Compound & Symmetry & Case & lab value & Functional & Remark & Result \\
\hline
Sc4Ni7Si6 & Im-3m & - & - & DFT (PBE) & - & shear modulus 74 GPa; Young's modulus 189 GPa \\
K7Pb8 & R-3m & - & - & r2SCAN meta-GGA & - & density 5.17 g/cm³; energy above competing phases 41 meV/atom; cohesive energy 2.21 eV/atom; states at Fermi level 0.36 per eV per atom \\
Sr2ScTaO6 & I4/m & - & - & DFT (PBE) & - & density 6.17 g/cm³; energy above competing phases -53 meV/atom; cohesive energy 6.62 eV/atom \\
LiCaPd2Sb2 & P-3m1 & - & - & PBEsol with the coupling to phonons & - & Sommerfeld coefficient γ 12.53 mJ/(mol K²) \\
ordered SnSe0.4Te0.6 & R-3m & [0001] axis strained uniaxially by -2.4% & - & r2SCAN meta-GGA & - & theoretical band gap 0.00 eV \\
alpha-Sn & - & - & volume 34.19 Å³/atom (diffraction) & PET-OMat-S (machine-learned potential) & - & volume 36.8 Å³ per atom \\
monoclinic Cr3S4 & - & - & density 4.16 g/cm³ & r2SCAN meta-GGA & - & density 3.90 g/cm³; states at Fermi level 0.17 per eV per atom \\
CaVO3 & P4mm & - & - & r2SCAN+U & - & volume 11.4 Å³ per atom \\
body-centered cubic V & - & external pressure of 12 GPa & V (Im-3m) at ambient pressure: electron–phonon coupling constant 0.6 (empirical, from tunnelling, Tc and specific heat) & r2SCAN meta-GGA & doubtful & electron-phonon coupling constant λ 1.704 \\
CaF2-type NiSi2 & - & external pressure of 4 GPa & - & GFN1-xTB (tight binding) & - & lowest optical phonon at the zone centre (negative if imaginary) 195.9 cm⁻¹ \\
Ce2Lu2O7 & P-4m2 & - & - & HSE06 hybrid DFT & - & theoretical least direct gap 3.47 eV \\
L10 AuCu & P4/mmm & +1.5% biaxial strain in the (001) plane & - & DFT (PBEsol) & without LO-TO splitting & highest zone-center phonon frequency 201 cm⁻¹ \\
YOs4B4 & P42/nmc & - & - & DFT (PBE) & - & bulk modulus 275 GPa \\
CaPd2P2 & I4/mmm & - & band gap 0 eV (ThCr2Si2 type, a metal, no gap) & DFT-LDA & - & theoretical band gap 0.00 eV \\
Co2IrAl3 & P-3m1 & - & - & LAK & doubtful & density of states within about 0.4 eV of the Fermi level 0.319 states/eV per atom \\
Cs2BaTe2 & R-3m & - & - & the learned potential PET-OMat, at its own relaxed structure and not DFT's & - & volume in a learned potential, at its own relaxed structure 54.97 Å³ per atom; formation energy in a learned potential, at its own relaxed structures -1.227 eV per atom; energy above rivals in a learned potential, at its own relaxed structures 120 meV per atom \\
Ca2ZnN2 & I4/mmm & - & optical gap 1.6 eV (roughly, an indirect gap, at 300 K, by diffuse reflectance, on a polycrystal) & an optimally tuned hybrid with spin-orbit coupling & - & theoretical band gap 1.82 eV \\
Sc3TlN & Pm-3m & - & - & r2SCAN meta-GGA & - & phonon-limited resistivity at 300 K along the best direction in r2SCAN 22.22 μΩ cm; ratio of the highest to the lowest resistivity by direction in r2SCAN 1; phonon-limited resistivity at 77 K by Ziman's formula 1.74 μΩ cm; rise of the phonon-limited resistivity with temperature at 300 K in r2SCAN 0.425 % per K; Drude lifetime of the electrons at 300 K in r2SCAN 25.6 fs; plasma energy in r2SCAN 2.93 eV \\
Lu2CdSe4 & P2/c & (010) facet & - & r2SCAN+rVV10 & - & surface ionization energy 6.11 eV \\
Rb3InSn4 & Cmcm & - & - & r2SCAN meta-GGA & - & volume 44.0 Å³ per atom \\
gersdorffite (NiAsS) & P213 & - & volume 15.34 Å³/atom (diffraction) & PET-OMAD-S (machine-learned potential) & - & volume 14.8 Å³ per atom \\
RbNa2 & P-3m1 & - & - & DFT (PBEsol) & - & density 1.419 g/cm³; mean distance to the nearest neighbour 3.933 Å; lattice constant a 6.551 Å; lattice constant c 8.275 Å; mean distance from Rb to its 8 nearest neighbours 4.076 Å; mean distance from Na to its 8 nearest neighbours 4.044 Å \\
NaMgMn2Se4 & I-4 & - & - & r2SCAN meta-GGA & - & net magnetic moment 1.12 μB per atom \\
La2GeICl & R3m & - & - & r2SCAN+D4 & - & formation energy -1.75 eV per atom \\
GaTeCl & Pnnm & - & - & r2SCAN+D4 & - & lowest optical vibration at Γ 21 cm⁻¹; highest vibration at Γ, with the longitudinal shift 382 cm⁻¹ \\
Ca3MgPd2Cd4 & P4/mbm & wavelength: 633, thickness: 10 & - & DFT (PBEsol) & - & yellowness b* 14; chroma C* 15; share of sunlight that a flat surface absorbs 29 %; transmittance of daylight through a film 10 nm thick 40 %; width of the hyperbolic range of photon energy 0.00 eV; contrast of the reflectance between polarisations at 633 nm 8 points \\
BaS3 & P-421m & - & - & r2SCAN+rVV10 & - & bulk modulus 42 GPa \\
BiUTe & P4/nmm & - & saturation moment per atom 0.7333 μB (single crystal, along c, 2 K, VSM magnetisation against field) & r2SCAN meta-GGA & the magnetic order is undecided & largest atomic moment 2.75 μB; magnetisation 0.36 T; size of the spin polarisation at Fermi level 70 %; lead of parallel spins over the best other order 2 meV per magnetic atom \\
SiO2 & P-1 & neutral missing Si atom (site 1 of 2), 36 atoms per supercell & - & DFT (PBEsol) & doubtful: differences from other cells or methods may come from unequal k-meshes, smearings or other settings & largest spin moment on one atom 0.796 μB \\
SrPdSb & P-6m2 & - & - & r2SCAN meta-GGA & - & resistivity at 300 K 21.2 μΩ cm \\
Au & Fm-3m & - & bulk modulus 165 GPa & vdW-DF2 & - & bulk modulus 114 GPa \\
Pr3Pd6Ga2 & Immm & - & - & r2SCAN meta-GGA & 4f moments left out & net magnetic moment 0.00 μB per atom \\